a learned potential, harmonic, on a structure that the potential relaxed and DFT didn't run on YRbS2 (R3m) finished: edge ratio ν_high/ν_low of the lowest-lying vibrational band gap predicted by an ML potential (1 for a gapless spectrum) = 1.11, vibrational zero-point energy calculated with a machine learning force field = 31.8 meV atom⁻¹, vibrational entropy at 298 K from a machine-learning potential = 134.8 J/(mol K)
harmonic phonons (r2SCAN+U, with PBEsol+U's Born charges) run on Co5Li3O10 (C2/m), element: Li finished: high-to-low edge ratio of the lowest vibrational band gap in r2SCAN with a Hubbard U correction (1 if no gap exists) = 1, E_ZPE (r²SCAN+U) = 80.4 meV atom⁻¹, vibrational contribution to the entropy at T = 298 K from r2SCAN with a Hubbard U correction = 239 J/(mol K), CV at 298 K (harmonic, r²SCAN+U) = 311 J/(mol K), phonon band centre of Li (r2SCAN with a Hubbard U correction) = 311 cm-1, average Li force constant from r2SCAN with a Hubbard U correction = 43 N/m
PBEsol, harmonic, at constant volume run on InCsPo2 (I4/mcm) finished: PBEsol harmonic phonon heat capacity CV at 298 K = 98.4 J/(mol K)
PBEsol, quasi-harmonic to first order, at constant pressure, with the electrons' part, if any run on Bi3HgZr5 (P63/mcm) finished: isobaric heat capacity Cp at 300 K (PBEsol) = 224.1 J/(mol K)
PBEsol run on GaAl2Sb2As (I-4m2) finished: min. optical phonon freq. at Γ (imag. as negative) = 54.76 cm-1, mean linear thermal expansivity at 300 K = 4.736 10⁻⁶/K, Grüneisen parameter at 300 K = 0.582, isobaric heat capacity Cp at T = 300 K = 138.06 J/(mol K), standard entropy at 298.15 K = 200.40 J/(mol K)
PBEsol run on B2 InY (Pm-3m) finished: mean linear thermal expansivity at 300 K = 15.03 10⁻⁶/K, Grüneisen parameter at 300 K = 1.790, isobaric heat capacity Cp at T = 300 K = 50.54 J/(mol K), standard entropy at 298.15 K = 87.92 J/(mol K)
PBEsol run on B2 RuHf finished: mean linear thermal expansivity at 300 K = 6.205 10⁻⁶/K, Grüneisen parameter at 300 K = 1.669, isobaric heat capacity Cp at T = 300 K = 48.24 J/(mol K), standard entropy at 298.15 K = 67.72 J/(mol K)
PBEsol, harmonic run on AlIr2Ge2 (P-3m1), element: Ge finished: ratio of upper to lower edge frequency of the lowest phonon band gap (PBEsol, 1 if no gap) = 1.2, zero-point vibrational energy calculated with PBEsol = 31.0 meV atom⁻¹, phonon entropy at 298 K calculated with the PBEsol functional = 172.5 J/(mol K), normalized first moment of the Ge partial phonon DOS (PBEsol) = 168 cm-1, Ge-sublattice mean force constant with the PBEsol functional = 140 N/m, 1D u_rms (Ge, 0 K, PBEsol) = 0.0405 Å
a learned potential, harmonic, on a structure that the potential relaxed and DFT didn't run on HfH2Br2 (P-4m2), element: H finished: edge ratio ν_high/ν_low of the lowest-lying vibrational band gap predicted by an ML potential (1 for a gapless spectrum) = 1.85, vibrational zero-point energy calculated with a machine learning force field = 96.8 meV atom⁻¹, vibrational entropy at 298 K from a machine-learning potential = 129.5 J/(mol K), MLIP-predicted mean hydrogen phonon frequency = 1110 cm-1
harmonic phonons (r2SCAN, with PBEsol's Born charges) run on GaCuF6 (R-3) finished: ratio of upper to lower edge energy of the lowest-energy phonon gap with the r2SCAN meta-GGA (taken as 1 if gapless) = 1.08, highest phonon frequency calculated with r2SCAN = 637 cm-1, min ω_opt(Γ) (r2SCAN, < 0 if imaginary) = 162 cm-1, lattice specific heat at 298 K in the harmonic approximation (r2SCAN) = 161.6 J/(mol K)
r2SCAN, harmonic, at constant volume run on OsSbS (P21/c) finished: lattice specific heat at 298 K in the harmonic approximation (r2SCAN) = 66.9 J/(mol K)
a learned potential, quasi-harmonic to first order, at constant pressure, on a structure that the potential relaxed and DFT didn't run on Mg4Ir7Ge6 (Im-3m) finished: Cp at 300 K (MLIP) = 405 J/(mol K)
PBEsol, quasi-harmonic to first order, at constant pressure, with the electrons' part, if any run on α-Sn4Ir finished: isobaric heat capacity Cp at 300 K (PBEsol) = 124.0 J/(mol K)
PBEsol, harmonic, at constant volume run on Tm2TeS2 (Immm) finished: PBEsol harmonic phonon heat capacity CV at 298 K = 117.5 J/(mol K)
PET-OMat, anharmonic (SCPH), at 300 K, on a structure that the potential relaxed and DFT didn't run on ZnKSb (P4/nmm), temperature: 300 finished: mean atomic volume at 300 K by SCPH with a machine-learned force field (MLFF) = 30.69 Å^3/atom, MLP-based SCPH phonon entropy Sph at 300 K = 136.8 J/(mol K); vs experimental value: ZnKSb (P63/mmc): volume 31.24 Å³/atom (diffraction)
self-consistent phonons (a learned potential corrected by r2SCAN, on DFT's structure as the potential relaxed it when warm) run on WZnN2 (P63/mmc), temperature: 300 finished: vibrational entropy at 300 K by SCPH in a potential corrected to r2SCAN = 76.4 J/(mol K), SCPH stabilisation temperature with a machine-learned force field corrected to the r2SCAN level = 0.0 K
PBEsol run on rock salt NaI finished: mean linear thermal expansivity at 300 K = 41.01 10⁻⁶/K, Grüneisen parameter at 300 K = 1.742, isobaric heat capacity Cp at T = 300 K = 52.08 J/(mol K), standard entropy at 298.15 K = 97.16 J/(mol K); vs experimental value: linear thermal expansion coefficient 44.7 10⁻⁶/K (cubic, single crystal), Grüneisen parameter 1.71 (NaCl structure, from thermal data), heat capacity 12.48 cal/(mol K) (298 K), standard entropy 98.53 J/(mol K) (298 K)
r2SCAN, harmonic, at constant volume run on ZrMgGe (Pnma), element: Ge finished: lattice specific heat at 298 K in the harmonic approximation (r2SCAN) = 69.0 J/(mol K)
PET-OMAD-S (machine-learned potential) run on InAlN2 (R-3m) finished: min. optical phonon freq. at Γ (imag. as negative) = 189.9 cm-1, mean linear thermal expansivity at 300 K = 12.17 10⁻⁶/K, CTE perpendicular to c at 300 K = 11.35 10⁻⁶/K, CTE ∥ c at 300 K = 13.80 10⁻⁶/K, Grüneisen parameter at 300 K = 2.334, isobaric heat capacity Cp at T = 300 K = 79.24 J/(mol K)
PBEsol, harmonic run on CuAgTl2S2 (Pccm), element: Cu finished: ratio of upper to lower edge frequency of the lowest phonon band gap (PBEsol, 1 if no gap) = 1, zero-point vibrational energy calculated with PBEsol = 19.0 meV atom⁻¹, phonon entropy at 298 K calculated with the PBEsol functional = 300.0 J/(mol K), normalized first moment of the Cu partial phonon DOS (PBEsol) = 80 cm-1, Cu-sublattice mean force constant with the PBEsol functional = 32 N/m
PBEsol run on InAlP2 (P3m1) finished: standard entropy at 298.15 K = 108.04 J/(mol K)
PBEsol run on Heusler YPd2Pb (Fm-3m) finished: min. optical phonon freq. at Γ (imag. as negative) = 65.63 cm-1, mean linear thermal expansivity at 300 K = 20.65 10⁻⁶/K, Grüneisen parameter at 300 K = 3.262, isobaric heat capacity Cp at T = 300 K = 105.16 J/(mol K), standard entropy at 298.15 K = 196.20 J/(mol K)
r2SCAN+rVV10, harmonic, at constant volume run on claudetite (As2O3) (P21/c) finished: lattice specific heat at 298 K in the harmonic approximation (r2SCAN) = 94.5 J/(mol K); vs experimental value: heat capacity 194.4 J/(mol K) for As4O6 (monoclinic, 300 K)
PBE run on rock salt BaSe finished: mean linear thermal expansivity at 300 K = 15.51 10⁻⁶/K, Grüneisen parameter at 300 K = 1.519, isobaric heat capacity Cp at T = 300 K = 50.06 J/(mol K), standard entropy at 298.15 K = 93.54 J/(mol K); vs experimental value: standard entropy 91 J/(mol K) (cubic)
PET-OMAD-S (machine-learned potential) run on antifluorite Na2O finished: min. optical phonon freq. at Γ (imag. as negative) = 237.7 cm-1, mean linear thermal expansivity at 300 K = 26.25 10⁻⁶/K, Grüneisen parameter at 300 K = 1.426, isobaric heat capacity Cp at T = 300 K = 69.45 J/(mol K), standard entropy at 298.15 K = 77.07 J/(mol K); vs experimental value: heat capacity 68.2 J/(mol K) (C1 type, 298 K), standard entropy 75.06 J/(mol K) (298.15 K)
PBEsol run on hexagonal MgB2 finished: min. optical phonon freq. at Γ (imag. as negative) = 344.3 cm-1, mean linear thermal expansivity at 300 K = 8.354 10⁻⁶/K, CTE perpendicular to c at 300 K = 5.682 10⁻⁶/K, CTE ∥ c at 300 K = 13.70 10⁻⁶/K, Grüneisen parameter at 300 K = 1.299, isobaric heat capacity Cp at T = 300 K = 49.47 J/(mol K); vs experimental value: linear thermal expansion coefficient 8.3 10⁻⁶/K (298 K, approximate value), linear thermal expansion coefficient 5.4 10⁻⁶/K (in the basal plane, 250 K, neutron powder diffraction), linear thermal expansion coefficient 11.4 10⁻⁶/K (AlB2 type, along c, 298 K), heat capacity 47.8 J/(mol K) (298 K)
PBEsol run on ordered In0.25Al0.75Sb (R3m) finished: min. optical phonon freq. at Γ (imag. as negative) = 32.06 cm-1, mean linear thermal expansivity at 300 K = 4.396 10⁻⁶/K, Grüneisen parameter at 300 K = 0.531, isobaric heat capacity Cp at T = 300 K = 46.46 J/(mol K), standard entropy at 298.15 K = 71.70 J/(mol K)
PBEsol, harmonic, at constant volume run on KAuTe2 (P4/mbm), element: K finished: PBEsol harmonic phonon heat capacity CV at 298 K = 97.6 J/(mol K)
PBEsol, quasi-harmonic to first order, at constant pressure, with the electrons' part, if any run on NaPdSn (Pnma) finished: isobaric heat capacity Cp at 300 K (PBEsol) = 74.4 J/(mol K)
self-consistent phonons (a learned potential corrected by r2SCAN, on DFT's structure as the potential relaxed it when warm) run on HgAgTlTe2 (Pnma), temperature: 600 finished: vibrational entropy at 600 K by SCPH in a potential corrected to r2SCAN = 372.5 J/(mol K), anharmonicity measure σ^A at 600 K without zero-point motion (SCPH, r2SCAN-corrected potential) = 0.58
PET-MAD, harmonic (on a structure that the potential relaxed and DFT didn't) run on PbNa2SiO5 (P4/nmm) finished: edge ratio ν_high/ν_low of the lowest-lying vibrational band gap predicted by an ML potential (1 for a gapless spectrum) = 1.03, vibrational zero-point energy calculated with a machine learning force field = 68.7 meV atom⁻¹, vibrational entropy at 298 K from a machine-learning potential = 184.5 J/(mol K), MLIP harmonic CV(298 K) = 169.2 J/(mol K)
PET-OMAD-S (machine-learned potential) run on AlIn2P3 (I-4m2) finished: min. optical phonon freq. at Γ (imag. as negative) = 63.63 cm-1, mean linear thermal expansivity at 300 K = 3.765 10⁻⁶/K, Grüneisen parameter at 300 K = 0.518, isobaric heat capacity Cp at T = 300 K = 132.54 J/(mol K), standard entropy at 298.15 K = 172.92 J/(mol K)